Simulation summary

zirconium bismuth antimonide Zr$_6$BiSb [Pm$\bar{3}$, cubic] | r2SCAN | formation energy: -0.4 eV/atom
TaVC2 [P-6m2] | PBEsol (remark: doubtful) | e-ph resistivity at room temperature (I ∥ ab): 73.26 μΩ·cm | phonon contribution to the c-axis resistivity at room temperature: 179.1 μΩ·cm | electron-phonon coupling strength λ: 2.003 | average distance an electron travels between collisions at room temperature: 0.864 nm
1T-HfS$_2$ | a relaxation time of 10 fs in r2SCAN with spin-orbit coupling | doping-optimized n-type power factor at 600 K for a 10 fs scattering time: 76.2 μW/(cm K²) | power factor S²σ at optimal hole doping at 600 K for a relaxation time of 10 fs: 27.8 μW/(cm K²)
BaHgPF [P4/nmm, tetragonal] | r2SCAN | net magnetization: 0.0 Bohr magnetons per atom
Ta3TiC4 [P4/mmm] | PET-OMAD-S (machine-learned potential) (remark: without LO-TO splitting) | maximum zone-center phonon frequency (no LO-TO splitting): 720 cm⁻¹
lithium copper tantalum telluride LiCu$_2$TaTe$_4$ [I$\bar{4}$2m, tetragonal] | r2SCAN+rVV10 | ρ$_{calc}$: 6.43 g cm⁻³ | ΔE vs. competing phases: 48 meV per atom | E$_{coh}$: 3.95 eV/atom
GeC [R$\bar{3}$m, rhombohedral], uniaxial [0001] strain of +2.4% | PBEsol | elastic tensor component C$_{33}$: 357.0 GPa | elastic tensor component C$_{44}$: 93.58 GPa | strain energy per atom: 8.475 meV per atom | applied uniaxial stress (σ > 0 for tension): 9.199 GPa | VRH Poisson's ratio: 0.160 | longitudinal sound velocity v$_l$ (polycrystalline): 7.515 km s⁻¹
rocksalt YS, under biaxial strain of +1.6% in the (001) plane | PBEsol | product of resistivity and electron mean free path in the ab plane: 10.17 10⁻¹⁶ Ω m² | ρ$_{0λ}$ along c: 9.668 10⁻¹⁶ Ω m² | strain energy per atom: 8.701 meV per atom | mean in-plane stress (negative in compression): 4.041 GPa
AlB2-type TaB2 [P6/mmm] | PBE | incompressibility: 304 GPa [lab value: bulk modulus = 336.3 GPa (AlB2-type hexagonal, powder, equation of state from high-pressure X-ray diffraction)]
potassium antimonide K$_3$Sb [P6$_3$/mmc, hexagonal] | GLLB-SC (remark: doubtful) | hole effective mass (harmonic mean over directions): 2.095 m₀
Mn$_3$(BO$_3$)$_2$ [Pnnm, orthorhombic] | HSE06 | calculated E$_g$^dir: 4.26 eV | ρ$_{calc}$: 4.08 g cm⁻³ [lab value: density = 4.09 g/cm³ (jimboite, calculated from X-ray cell)]
TaNbMo2 [Fm-3m] | r2SCAN | lowest optical phonon frequency at Γ (imaginary shown as negative): 190.8 cm⁻¹ | electron-phonon coupling strength λ: 0.272 | average distance an electron travels between collisions at room temperature: 15.73 nm
NaCdAs [Pnma] | PBE | cell volume per atom: 23 A^3/atom [lab value: volume = 22.71 Å³/atom (diffraction)]
DyBO$_3$ [P2$_1$2$_1$2$_1$, orthorhombic] | r2SCAN, of the electrons alone, at long wavelengths | refraction index: 1.800 | Δn: 0.067
CaAs2O6 [P-31m] | Boltzmann equation in r2SCAN | off-diagonal share of the lattice thermal conductivity at room temperature from r2SCAN Boltzmann transport: 2 % | κ$_l$,avg at room temperature (r²SCAN): 17.1 W/mK | κ$_L$,max/κ$_L$,min at room temperature (r2SCAN, BTE): 2.79 | worst-direction phonon thermal conductivity k$_{ph}$ at room temperature (Boltzmann transport, r2SCAN): 7.80 W/mK | mean fractional phonon linewidth at room temperature from r²SCAN Boltzmann transport calculations: 0.9 %
orthorhombic SnSe [Pnma, orthorhombic], nanosheet, 3-layer | rev-vdW-DF2 | surface EA: 3.8 eV [lab value: SnSe (orthorhombic (GeS-type, Pnma)): surface electron affinity = 4.03 eV ((100) face, photoemission plus optical absorption)]